crystal, symmetry, case, method, remark, result, measured
GeO2, "Pnma, no. 62", "Ga_{Ge} defect, 1 in 8", GGA-PBEsol, -, theoretical width of the largest electronic gap close to EF 2.762 eV; theoretical occupied-unoccupied gap 0.000 eV, "undoped GeO2 (rutile, P42/mnm): band gap = 4.68 eV (10 K, optical absorption)"
Ba2TiSnO6, "Fm-3m, no. 225", -, mTASK, -, theoretical width of the largest electronic gap close to EF 4.072 eV; theoretical occupied-unoccupied gap 4.072 eV, -
SnSb2Te4, "R-3m, no. 166", "Ru_{Sb} defect, 1 in 8", HSE, -, theoretical width of the largest electronic gap close to EF 0.323 eV; theoretical occupied-unoccupied gap 0.000 eV, -
Sr2Ta2O7, C2/m, -, HSE, -, theoretical width of the largest electronic gap close to EF 6.154 eV; theoretical occupied-unoccupied gap 6.154 eV, Sr2Ta2O7 (Cmcm): band gap = 4.6 eV
ZnBr2, "P4_2/nmc, no. 137", "Ga_{Zn} defect, 1 in 8", TASK, -, theoretical width of the largest electronic gap close to EF 2.180 eV; theoretical occupied-unoccupied gap 0.498 eV, -
CaB4O7, Pmn21, "Sb substituting for Ca, 1 in 4", r²SCAN+D3(BJ)-ATM, -, theoretical width of the largest electronic gap close to EF 3.433 eV; theoretical occupied-unoccupied gap 0.821 eV, -
AcPtI, -, "Br_{I} defect in a sheet, 5.56% Br", HSE, "doubtful: the step to a band edge, which was taken from another method's bands, may not hold here", theoretical width of the largest electronic gap close to EF 1.022 eV; theoretical occupied-unoccupied gap 1.022 eV, -
Ga2Al2AsSb3, C2, "Si substituting for As, 1 in 4", HSE, -, theoretical width of the largest electronic gap close to EF 1.115 eV; theoretical occupied-unoccupied gap 0.000 eV, -
Ca2Al2O5, "Ima2, no. 46", "In_{Ca} defect, 1 in 8", GGA-PBEsol, -, theoretical width of the largest electronic gap close to EF 1.865 eV; theoretical occupied-unoccupied gap 0.000 eV, -
wolframite-type MgWO4, P2/c, "Rh substituting for W, 1 in 8", optB86b-vdW, doubtful, theoretical width of the largest electronic gap close to EF 1.781 eV, "undoped MgWO4 (P2/c): band gap = 4.95 eV (77 K, excitation threshold of thermally stimulated luminescence)"
Ga2AlN2P, "Imm2, no. 44", "Al_{P}⁰ defect, 30-atom cell", HSE, -, theoretical width of the largest electronic gap close to EF 1.266 eV; theoretical occupied-unoccupied gap 1.266 eV, -
Cd3HgTe4, P-4m2, "Se substituting for Te (next to 2 Cd and 2 Hg), 25% Se", TASK, -, theoretical width of the largest electronic gap close to EF 1.148 eV; theoretical occupied-unoccupied gap 1.148 eV, "Cd0.75Hg0.25Te (alloy, F-43m): optical gap = 1.03 eV (film, electrodeposited, annealed at 300 C, optical absorption)"
PbSnSSe, "R3m, no. 160", -, PBE0, -, theoretical width of the largest electronic gap close to EF 0.623 eV; theoretical occupied-unoccupied gap 0.623 eV, -
Ba3La4O9, "R3, no. 146", "Br_{O} defect (site 3 of 3), 1 in 18", HSE, -, theoretical width of the largest electronic gap close to EF 3.859 eV; theoretical occupied-unoccupied gap 0.000 eV, -
Mg2SiO4, "Cmc2_1, no. 36", -, HISS, -, theoretical width of the largest electronic gap close to EF 8.261 eV; theoretical occupied-unoccupied gap 8.261 eV, "Mg2SiO4 (forsterite, Pnma): band gap = 8.8 eV"
Ag4HgGe2S7, "Cc, no. 9", "Bi_{S} defect (site 2 of 7), 1 in 14", HSE, "doubtful: a missing or small moment may come from starting with too little spin, or none", theoretical width of the largest electronic gap close to EF 0.396 eV; theoretical occupied-unoccupied gap 0.000 eV; M_tot per cell 0.000 μ_B; largest atomic spin magnetic moment 0.000 μ_B, -